Calculated properties

Ba-Pt-In compound BaPtIn in P2$_1$3 | r2SCAN meta-GGA | real permittivity ε′ at 633 nm: 5.5 | dielectric loss factor ε″ at 633 nm wavelength: 12
V-Cr compound VCr$_7$ in I4/mmm | HISS | volume per atom: 11 Å^3/atom
Ca-Cu-Sn compound CaCuSn$_2$ in Cmcm | r2SCAN meta-GGA | plasma energy: 4.71 eV | Fermi-surface rms average of v$_F$: 8.05 ×10⁵ m/s | ρ$_0$ × λ: 18.8 ×10⁻¹⁶ Ω m² | ħω_p,min: 4.27 eV | max. plasma freq.: 5.42 eV | ρ$_{0λ}$ along the best axis: 14.9 ×10⁻¹⁶ Ω m²
zinc manganese tantalum oxide Zn$_2$MnTa$_2$O$_8$ in C2/c, (010) face, 4 O termination above 2 O, from the bulk band edges | HSE06 hybrid DFT | surface ionization potential (IP): 6.5 eV
ordered Hf$_3$Zr$_{0.5}$Ti$_{0.5}$O in P4/mmm | DFT-LDA | calculated band gap: 0.0 eV
indium digermanate (In$_2$Ge$_2$O$_7$) in Fd$\bar{3}$m, (211) face | r2SCAN meta-GGA | γ$_{surf}$: 1.7 J/m²
grossular (Al$_2$Ca$_3$O$_{12}$Si$_3$), Al-on-Ca antisite defect (AlCa), in the growth that favours it most | r²SCAN with HSE06 band edges | formation energy with the Fermi level at midgap: 1.06 eV
sodium triniobate (NaNb$_3$O$_8$) in Ibam | r2SCAN meta-GGA | volume per atom: 11 Å^3/atom; vs lab value: volume 11.08 Å³/atom (diffraction)
CH$_7$CuN$_9$ in C2/c | r²SCAN+rVV10 shifted to the HSE06 gap | refractive index in the long-wavelength limit: 1.76 | optical dielectric constant: 3.11 | real refractive index (589 nm): 1.80 | long-wavelength birefringence: 0.434 | birefringence at a wavelength of 589 nm: 0.464 | Abbe coefficient: 29
Sr2Rh2Sn in Fdd2 | r2SCAN meta-GGA | main component V$_{zz}$ of the EFG tensor at Sr: -7.03 ×10²¹ V/m² | EFG asymmetry parameter η at the Sr site: 0.74 | magnitude of the Sr quadrupole coupling constant: 51.9 MHz | position of the highest-frequency peak in the strontium NQR spectrum: 8.25 MHz | main component V$_{zz}$ of the EFG tensor at Rh: -9.00 ×10²¹ V/m² | EFG asymmetry parameter η at the Rh site: 0.24
silver cadmium indium sulfide AgCd$_2$InS$_4$ in I$\bar{4}$2m | r²SCAN+rVV10 | S$_{11}$ + S$_{12}$ at 0 K: 24.5 1/TPa | s$_{13}$(0 K): -19.4 1/TPa | s$_{33}$(0 K): 44.7 1/TPa
CaCrO4 in I41/amd, Cr vacancy, in the growth that favours it most | r²SCAN with HSE06 band edges | formation energy with the Fermi level at midgap: 4.61 eV
LiTaCo2B8 in Amm2 | r2SCAN meta-GGA | shear modulus: 167 GPa | modulus of elasticity in tension: 408 GPa
EuSn3 in Pm-3m | r²SCAN+U | paramagnetic Curie–Weiss temperature: -108 K | highest magnon speed: 4.1 km s⁻¹
BaO$_6$PdTe in P312 | r2SCAN meta-GGA (remark: signs depend on the cell's orientation) | electro-optical coefficient r22: -1.10 pm/V | electro-optical coefficient r41: -0.41 pm/V
cubic TiCoSb(110) deposited on cubic GaAs(110) | r²SCAN+rVV10 | work of separation: 2.44 J/m² | minimum interfacial distance: 2.32 Å | interface dipole barrier: -0.0203 eV
NbTe3O9 in Cc | HSE06 hybrid DFT | calculated band gap: 1.4 eV
alpha-diplatinum silicide, -2.4% biaxial strain in the (100) plane | DFT (PBEsol) | minimum optical phonon frequency ω$_{min}$ at the Γ point (imaginary modes negative): 153.6 cm-1
AsLa$_6$S$_2$Sb$_3$ in C2/m | r²SCAN+rVV10 | Bader partial charge averaged over La sites: 1.60 e | Bader partial charge averaged over Sb sites: -1.63 e | Bader partial charge averaged over As sites: -1.75 e | Bader partial charge averaged over S sites: -1.49 e
yttrium scandium phosphide Y$_2$ScP$_3$ in P$\bar{3}$m1 | r2SCAN meta-GGA | density of states at the Fermi level: 0.085 per eV per atom
Nb-V-Ir compound NbV$_5$Ir$_2$ in P$\bar{4}$m2 | r2SCAN meta-GGA | σ$_{abs}$/V for a small spherical nanoparticle in water at λ = 400–700 nm: 9.8 μm²/μm³ | σ$_{abs}$/V for a small spherical nanoparticle in water at λ = 700–1350 nm: 2.8 μm²/μm³
calcium magnesium selenide Ca$_5$MgSe$_6$ in P$\bar{6}$2m | DFT (PBEsol) | ΔH$_f$: -1.8 eV/atom
CMo$_2$P$_2$Sr$_2$ in C2/m, -1% biaxial strain in the (100) plane | PBEsol+DMFT | maximum long-time d-shell magnetic moment in the paramagnetic phase: 0.257 μ_B | maximum equal-time d-shell moment: 1.756 μ_B | quasiparticle mass enhancement 1/Z: 1.199
monoclinic Tl₂CeI₄Br₂ in No. 12 | r²SCAN+rVV10 | volume per atom: 39 Å^3/atom